CaAl2Si2-type BaCd₂As₂, start: r²SCAN by GW (G₀W₀@r²SCAN) => calculated energy gap 1.0 eV [expt.: band gap = 0.73 eV (powder, photoluminescence)]
NiSeS [Pmn2₁] by r²SCAN => calculated energy gap 0.3 eV